Zr6CrAs2 in P-62m | DFT-PBEsol | formation energy: -0.64 eV per atom
2H-TaS2 | r²SCAN+D4 | formation energy: -1.22 eV per atom [expt.: formation enthalpy -354 kJ/mol (powder, Kubaschewski's thermochemical tables)]
Hf21TlGe2C14Sb12 in R-3 | DFT-r2SCAN | formation energy: -0.78 eV per atom
Cr6MnCoSn4 in I4mm | DFT-PBEsol (remark: doubtful) | formation energy: 0.27 eV per atom
MgPuF6 in Fm-3m | DFT-r2SCAN | formation energy: -3.82 eV per atom
ScAgAu3 in Cm | DFT-r2SCAN | formation energy: -0.53 eV per atom
Na3Ba(O2)4 in I4/mmm | DFT-r2SCAN | formation energy: -1.11 eV per atom
CaPtSi2 in P63/mmc | DFT-HSE06 (remark: doubtful: it includes the strain energy of another functional's geometry) | formation energy: -0.77 eV per atom
CrCoGe in P63/mmc | PET-OMat-S (machine-learned potential) | formation energy: -0.10 eV per atom
ScZrZn in P4/nmm | optB86b-vdW | formation energy: -0.22 eV per atom
Y2MnBBi in Cmmm | r²SCAN+rVV10 | formation energy: -0.59 eV per atom
TaNi2Se6 in C2/m | r²SCAN+rVV10 | formation energy: -0.48 eV per atom